Simulation summary

MgTe₂Zn [I4̄2d, no. 122] by HSEsol => calculated energy gap 2.72 eV
CoOs₃Ta₃V [R3̄m, no. 166] by DFT-r2SCAN => calculated energy gap 0.00 eV
Ga8Te2Se5S [P3m1] by HSE06@PBE => calculated energy gap 0.98 eV
B1 strontium telluride by GW (G0W0 from PBE) => calculated energy gap 2.69 eV [measured: smallest direct gap = 3.6 eV (optical spectroscopy)]
tin monosulfide (SnS) [P4₂/mmc, no. 131], in the unit cell of PtS by DFT-PBEsol => calculated energy gap 0.00 eV [measured: unstrained SnS (orthorhombic distorted rocksalt): band gap = 1.1 eV]
NbWCo6 [P-6m2] by PW91 => calculated energy gap 0.00 eV
F₆Mn₂Na [Pmn2₁, no. 31] by DFT-r2SCAN => calculated energy gap 0.00 eV
LaGeSi [I41md] by DFT-r2SCAN => calculated energy gap 0.00 eV
cesium tetrabromoaluminate (CsAlBr₄) [Pnma, no. 62] by DFT-PBE => calculated energy gap 4.22 eV
Ga₃InN [Pm3̄m, no. 221] by DFT-PBEsol => calculated energy gap 0.00 eV
Al₂NaRbSiSn [P4/nmm, no. 129] by DFT-r2SCAN => calculated energy gap 0.00 eV
fluorite ceria by r²SCAN+U => calculated energy gap 2.28 eV [measured: band gap = 3.2 eV (cubic)]
FeGe₂S₅ [C222₁, no. 20] by DFT-r2SCAN => calculated energy gap 0.62 eV
metaboric acid (HBO₂) [P2₁, no. 4] by DFT-HSE06 => calculated energy gap 9.04 eV
pyrite-type SnO2 [Pa-3], (001) surface, 10.2 Å film by HSE06@PBE => calculated energy gap 2.03 eV [measured: bulk SnO2 (P42/mnm): band gap = 3.6 eV (bulk)]
RbNbS3 [Cmc21] by DD-r²SCANH with spin-orbit coupling => calculated energy gap 1.71 eV